DFT results

When CaSnO3 (R-3) is measured, the volume is 13.29 Å³/atom (diffraction).
Task: estimate the LDA result for CaSnO3 (R-3).
Answer: average volume per atom 13 Å3/atom